Computed values

[DFT (PBEsol)] RbLaO2 [R-3m], at 5 GPa (remark: without LO-TO splitting): maximum zone-center phonon frequency (no LO-TO splitting) = 434 cm^-1
[DFT (r2SCAN)] SrZnAs2 [No. 62]: computed band gap = 0.00 eV
[DFT-LDA] LaAl6 [No. 221]: lowest q = 0 optical phonon frequency ν_opt (minus sign if imaginary) = -103.3 cm^-1
[r2SCAN+D4] Ge3Te2Se [No. 156]: CBM effective mass = 0.20 m₀
[DFT (r2SCAN)] quadruple perovskite CaCu3Mn4O12 [No. 204]: total magnetic moment per atom = 0.45 μB per atom
[r2SCAN+U] Mn7O8 [No. 225]: largest atom-resolved magnetic moment = 4.24 Bohr magnetons, saturation magnetization = 0.21 T, min(E_non-FM) − EFM = -52.8 meV per magnetic atom
[DFT (PBE)] Pr5Fe2B6 [No. 166]: bulk elastic modulus = 80 GPa
[DFT-LDA] HfTaCN [No. 123]: D(E) averaged from about 0.2 eV below to about 0.2 eV above EF = 0.304 states/eV per atom, average Fermi velocity = 9.246 10⁵ m/s
[PET-OMAD-S (machine-learned potential)] Ca3NSb [Pm-3m]: atomic volume = 22.1 Å^3/atom; vs expt.: volume = 22.87 Å³/atom (diffraction)
[r2SCAN, of the electrons alone, at long wavelengths] BiB3S6 [P21/c]: optical birefringence = 0.498, index of refraction (n) = 2.324
[PET-OMAD-S (machine-learned potential)] WRu2Al [No. 225] (remark: without LO-TO splitting): maximum zone-center phonon frequency (no LO-TO splitting) = 306 cm^-1
[DFT (PBEsol)] CdTiH3F3 [Pmmm]: D(E) averaged from about 0.4 eV below to about 0.4 eV above EF = 0.136 states/eV per atom, degree of spin polarisation around EF = 50.87 %, maximum local spin moment = 0.363 Bohr magnetons
[VASP (PBEsol with hybrid band edges)] crystal of SnO with lithium doping of 10^20.1 per cm³, thermally annealed at 275 °C following 400 °C growth at anion share 1 under hydrogen at 10^−2.5 bar (remark: hydrogen from H2 or its compound with the anion, whichever gives it the lower chemical potential): base-10 logarithm of the hole concentration per cm³ = 20.10, compensating charge density (log10 of the value in cm⁻³) = 13.88, solid solubility as log10(atoms/cm³) = 18.50, μ − μ_sat = 0.415 eV
[DFT (PBE)] colquiriite-type LiSrGaF6 [P-31c]: calculated density = 3.71 g/cm³, E_compound − E_competing phases = -28 meV per atom, crystal binding energy relative to isolated atoms = 4.59 eV atom⁻¹
[r2SCAN+rVV10] SiO2 [I-4m2]: formation enthalpy = -3.02 eV atom⁻¹; vs expt.: SiO2 (phase not stated): formation enthalpy = -910.9 kJ/mol (298 K)
[PET-OMAD-S (machine-learned potential)] HfNiGe [No. 216]: bulk elastic modulus = 146 GPa